The electron affinity is 325 kJ/mol for bromine (Br) and 151 kJ/mol for iridium (Ir).